[PBEsol] orthorhombic Ag₄Ni₃Sr₂ (Fmmm): mean atomic volume = 18 A^3/atom
[r²SCAN+rVV10] triclinic C₁₁H₁₃CrNO₅S (P1̄): mean atomic volume = 10 A^3/atom
[r²SCAN+rVV10] Cd0.371Mg0.629Te (F-43m), random alloy: mean atomic volume = 34 A^3/atom
[r2SCAN] FeCoNi4 (P21/m): mean atomic volume = 11 A^3/atom
[r2SCAN] tetragonal Sn₃RuLa (I4mm): mean atomic volume = 25 A^3/atom; vs experiment: Sn3RuLa (Pm-3n): volume = 23.34 Å³/atom (diffraction)
[r2SCAN] Ca5V3O12F (P63/m): mean atomic volume = 14 A^3/atom; vs experiment: Ca5V3O12F (P-1): volume = 13.58 Å³/atom (diffraction)
[r2SCAN] tetragonal Sn₄Ga₃InBa₂ (P4̄m2): mean atomic volume = 28 A^3/atom
[r2SCAN] tetragonal Al₈Fe₄La (I4/mmm): mean atomic volume = 15 A^3/atom
[r2SCAN] monoclinic Al₂GaY₂ (C2/m): mean atomic volume = 22 A^3/atom
[HSE06] YScZn2 (Fm-3m): mean atomic volume = 21 A^3/atom
[r²SCAN+U] Nd2Mn2O7 (P21): mean atomic volume = 12 A^3/atom
[MACE-MPA-0 (machine-learned potential)] cubic InNiZrLi (F4̄3m): mean atomic volume = 16 A^3/atom
[r²SCAN+D4] Li2C2H2N10·3H2O (P-1): mean atomic volume = 9 A^3/atom; vs experiment: volume = 9.37 Å³/atom (100 K, diffraction)
[PBEsol] CsNaLiTaS4 (I-4), at 4 GPa: mean atomic volume = 24 A^3/atom
[r2SCAN] monoclinic Zn₃Au₂Sc₂ (C2/m): mean atomic volume = 18 A^3/atom
[PBEsol] monoclinic Tl₂LaAcTe₃Se (C2/m), -0.5% biaxial strain in the (001) plane: mean atomic volume = 36 A^3/atom
[r2SCAN] trigonal Ni₂CeMgP₂ (P3̄m1): mean atomic volume = 16 A^3/atom
[r²SCAN+U] orthorhombic TbNiSO₇H₃ (Pnma): mean atomic volume = 10 A^3/atom; vs experiment: volume = 10.14 Å³/atom (223 K, diffraction)
[r2SCAN] orthorhombic Cr₂LiN₃ (Cmcm): mean atomic volume = 10 A^3/atom
[PBEsol] tetragonal Al₆PtBa (P4/mmm): mean atomic volume = 20 A^3/atom
[PET-OMAD-S (machine-learned potential)] NbW2Mo (F-43m): mean atomic volume = 16 A^3/atom
[r2SCAN] tetragonal Ir₂NbTaLa (I4̄m2): mean atomic volume = 21 A^3/atom
[LDA] wurtzite GaP (P6₃mc), -2.25% biaxial strain in the (11-20) plane: mean atomic volume = 19 A^3/atom; vs experiment: unstrained GaP (F-43m): volume = 20.24 Å³/atom (diffraction)
[r2SCAN] Cu4Pb3Ge (I4/mmm): mean atomic volume = 20 A^3/atom
[r²SCAN+rVV10] tetragonal Ga₂SeS₂ (I4₁md): mean atomic volume = 24 A^3/atom
[TM] tetragonal AlAgGeSe₄ (I4̄): mean atomic volume = 25 A^3/atom
[r2SCAN] orthorhombic Cd₅TiK (Pmma), no spin: mean atomic volume = 26 A^3/atom
[HSE06] rhombohedral CrCuTe₂ (R3̄m), at 8 GPa (remark: doubtful: it relaxed to a cell whose proportions differ from the given one's by over 8%): mean atomic volume = 24 A^3/atom
[mBEEF] ScZrZn (P4/nmm) (remark: doubtful: the cell isn't fully relaxed): mean atomic volume = 21 A^3/atom
[r2SCAN] monoclinic Pt₃FeV (C2/c): mean atomic volume = 14 A^3/atom
[r2SCAN] rhombohedral Zn₂CuMg₄ (R3̄m): mean atomic volume = 18 A^3/atom
[r2SCAN] hexagonal GaCoLa₃S₇ (P6₃): mean atomic volume = 23 A^3/atom; vs experiment: volume = 22.42 Å³/atom (173 K, diffraction)